Calculated properties

DFT-r2SCAN predicts that Li3Tl2Br5 (C2/m) (+0.5% biaxial strain in the (001) plane) has a longest distance from Br to its first shell of neighbours of 2.859 Å and a strain normal to the (001) plane of -0.427 %. r2SCAN + SOC gives holes in BaCuScS3 (No. 63) (remark: The undoped crystal's own electrons and holes change the coefficient by 10 μV/K or more up to 10¹⁸ per cm³ at 900 K, and the second set's often at heavier doping and lower temperature too. Those values hang on the gap, and on giving electrons and holes the same relaxation time. r2SCAN usually makes a gap too narrow. HSE06 gives these bands a gap of 1.76 eV) a Seebeck coefficient at 600 K (doping 1e+18 per cm³) of 613 μV/K, a Seebeck coefficient at 600 K (doping 1e+19 per cm³) of 417 μV/K, a Seebeck coefficient at 600 K (doping 1e+20 per cm³) of 234 μV/K and a Seebeck coefficient at 600 K (doping 1e+21 per cm³) of 98 μV/K. DFT-r2SCAN gives CaFe2As2 (I4/mmm) a plasma frequency of 1.33 eV, a rms Fermi velocity of 3.40 ×10⁵ m/s, a resistivity times mean free path of 98.2 ×10⁻¹⁶ Ω m², a lowest plasma frequency of 1.30 eV, a highest plasma frequency of 1.38 eV and a resistivity times mean free path along best axis of 94.4 ×10⁻¹⁶ Ω m². Measurements on it find a plasma energy of 1.86 eV (single crystal, in the basal plane, 300 K, ab-plane reflectance). DFT-HSE06 gives MnFe2Si3 (No. 65) (fixed MnFe2Ge3 cell) a density of states within about 0.2 eV of the Fermi level of 0.323 states/eV per atom, a spin polarisation near the Fermi level of 2.82 % and a largest spin moment on one atom of 3.702 μB.